compound & space group & system & theory & remark & result & measured \\
\hline
Ni2Si on Si(111), with segregated Mg & - & - & r2SCAN with HSE06 band edges & this method failed its lab check & n-SBH 0.25 eV; p-SBH 0.87 eV & - \\
Li3Zn intermetallic & I4/mmm & - & r²SCAN & - & lowest optical-branch frequency at the BZ center (negative for an imaginary mode) 168.9 cm⁻¹ & - \\
MgCu2-type ScFe2 & - & - & r²SCAN & - & 11 component of the elastic stiffness tensor in Voigt notation 181 GPa; 12 component of the elastic stiffness tensor in Voigt notation 78.9 GPa; 44 component of the elastic stiffness tensor in Voigt notation 76.9 GPa & - \\
francium peroxide (Fr2O2) & Immm & - & r2SCAN+rVV10 & - & formation energy per atom -1.13 eV per atom & - \\
Cd2 Ge1 P4 & Pnma & V_Ge^{0} center, Ge-rich conditions & r²SCAN & - & total moment difference (final − initial) 0.0 Bohr magnetons & - \\
La0.75Y0.25VO4 & I41/amd & random alloy & r²SCAN & - & formation energy per atom -3.28 eV per atom & - \\
monoclinic zirconium oxide & P21/c & nearest-neighbor Sc_Zr–Hf_Zr pair & HSE06 & - & (+2/0) charge transition level above the VBM 0.24 eV; (+2/0) charge transition level below the CBM 4.97 eV; (0/-1) charge transition level above the VBM 0.58 eV; (0/-1) charge transition level below the CBM 4.63 eV & - \\
Pr2Rh2Cu intermetallic & Cmce & (011) slab & r²SCAN & - & work function 3.00 eV & - \\
Ta(CN2)N & Pmn21 & - & r2SCAN+rVV10 & - & calculated energy gap 1.26 eV & - \\
radium uranium sulfide (Ra2US6) & P42/nmc & - & r2SCAN+rVV10 & - & net magnetization 0.22 μB per atom & - \\
SrScBi3 intermetallic & Pbcm & - & r2SCAN+rVV10 & - & electric field gradient (EFG) Vzz at strontium nuclei -1.37 ×10²¹ V/m²; Sr quadrupolar asymmetry parameter ηQ 0.58; modulus of the strontium nuclear quadrupole coupling e²Qq/h 10.1 MHz; highest-frequency Sr NQR line 1.64 MHz; electric field gradient (EFG) Vzz at scandium nuclei -1.60 ×10²¹ V/m²; Sc quadrupolar asymmetry parameter ηQ 0.97 & - \\
C12H12CdCl2N2O2 & P-1 & - & r2SCAN+rVV10 & - & modulus of the chlorine nuclear quadrupole coupling e²Qq/h 15.6 MHz; highest-frequency Cl NQR line 8.11 MHz & - \\
thallium bismuth sulfide (Tl5BiS4) & C2/m & - & r2SCAN+rVV10 & - & conduction-band density-of-states effective mass 0.91 m0; conduction-band effective DOS at room temperature 2.2e+19 cm⁻³; energy difference between the first and second conduction bands 0.93 eV; hole mass 0.48 m0; density-of-states mass md* for holes 0.98 m0; NV (300 K) 2.4e+19 cm⁻³ & - \\
Ag2 Cd1 S2 Se2 Sn1 & C2 & - & r²SCAN & - & K0 51 GPa & - \\
AlTaO4 & Pbcn & - & r2SCAN, from the elastic constants & - & polycrystalline P-wave velocity VP 7.76 km/s; polycrystalline shear wave velocity vs 4.36 km/s; ΘD (elastic) 667 K & - \\
Ce4 Ge3 Mn4 Si1 & I4mm & - & PET-OMat-S (machine-learned potential) & - & maximum phonon frequency at Γ (simulation cell) 334.1 cm⁻¹; formation energy referenced to the P4/nmm phases of CeMnSi and CeMnGe 1.79 meV/atom & - \\
olivine-type NaYGeO4 & - & holes & r2SCAN with spin–orbit coupling & - & Seebeck coefficient (1e+18 cm⁻³ doping, 900 K) 800 μV K⁻¹; Seebeck coefficient (1e+19 cm⁻³ doping, 900 K) 601 μV K⁻¹; Seebeck coefficient (1e+20 cm⁻³ doping, 900 K) 403 μV K⁻¹; Seebeck coefficient (1e+21 cm⁻³ doping, 900 K) 206 μV K⁻¹ & - \\
ScRh3Ga2 intermetallic & P-3m1 & (10-10) slab, RhGa-terminated, with ScRh beneath & r²SCAN & - & work function 4.34 eV & - \\
double perovskite Ca2FeOsO6 & - & - & r2SCAN+U & - & pressure coefficient of the band gap dE_g/dP -5.5 meV/GPa; calculated bandgap volume deformation potential αV 0.99 eV; calculated direct band gap deformation potential ∂Eg,dir/∂ln V -1.63 eV; d ln M/d ln V 0.16; hydrostatic bulk modulus 180 GPa & - \\
strontium manganese nitride (Sr3MnN3) & Cmcm & at T = 300 K & r²SCAN & - & phonon thermal conductivity in the a direction inside one 100 nm grain 2.4 W/mK; κL ∥ b (within one 100 nm grain) 2.5 W/mK; c-axis κph within one 100 nm crystallite 3.2 W/mK & - \\
La4 S3 Se1 & Pm-3m & - & r2SCAN+rVV10 & - & plasma energy ħω_p 5.57 eV; rms Fermi velocity ⟨v_F²⟩^(1/2) 7.10 ×10⁵ m/s; electrical resistivity times electron MFP 11.9 ×10⁻¹⁶ Ω m² & - \\
PbGeSi6 & Cm & - & GGA-PBEsol & - & cell volume per atom 22.3 Å^3/atom & - \\
barium iridium oxide (Ba4IrO6) & R-3c & - & r²SCAN & - & one-dimensional rms displacement of Ba atoms at 298 K 0.090 Å; one-dimensional rms displacement of Ir atoms at 298 K 0.065 Å; one-dimensional rms displacement of O atoms at 298 K 0.094 Å & - \\
barium magnesium tin antimonide (Ba2Mg4Sn3Sb) & P-4m2 & - & r²SCAN & metallic, and in good metals electrons carry most of the heat & K/μ 1.67; P-wave velocity VP 3.91 km/s; speed of sound (transverse waves) 2.26 km/s; mean sound velocity vm 2.51 km/s; T_Debye 242 K; amorphous limit of the lattice thermal conductivity 0.49 W/mK & - \\
ZrW2 & Fd-3m & - & r²SCAN & - & cell volume per atom 18.5 Å^3/atom & volume 18.36 Å³/atom (diffraction) \\
bismuth copper sulfide (Bi8Cu7S15) & Pm & (001) slab & the study of adsorption in HSE06 (starting from r2SCAN's structures) & - & HSE06-calculated hydrogen adsorption energy ΔE_H 0.08 eV; HSE06-calculated sulfur adsorption energy ΔE_S 1.09 eV; difference in adsorption energies (H minus S) at the HSE06 level -1.01 eV & - \\
titanium tantalum nitride (TiTaN2) & P4/mmm & (110) slab, TiTaN2-terminated, with TiTaN2 beneath & r²SCAN & - & isotropic surface stress f (tensile positive) 5.8 N/m & - \\
Ba4PtGa3 & Pmm2 & - & r²SCAN & - & interband ε2 at 0.5 eV 41; interband ε2 at 0.75 eV 26; interband ε2 at 1 eV 22; interband ε2 at 1.25 eV 17; interband ε2 at 1.5 eV 15; interband ε2 at 2 eV 13 & - \\
Ag1 Cu1 Ge1 Hg1 S4 & I-4 & V_Ge center & HSE06 & - & (+2/0) charge transition level above the VBM 0.51 eV; (+2/0) charge transition level below the CBM 0.53 eV; (0/-2) charge transition level above the VBM 1.02 eV; (0/-2) charge transition level below the CBM 0.02 eV & - \\
Ti6Ni17Ge7 & I4mm & - & r²SCAN & - & formation energy per atom -0.49 eV per atom & - \\
Sc2Cu6Al5 intermetallic & Pm-3 & - & r²SCAN & - & K0 124 GPa & - \\
scandium gallium sulfide (ScGaS3) & Pnma & - & r²SCAN & - & high-frequency relative permittivity 5.45; ε_ion 4.68; optical refractive index 2.33; linear birefringence 0.217; below-gap reflectance 0.160; electronic polarizability 16.5 Å³ per formula unit & - \\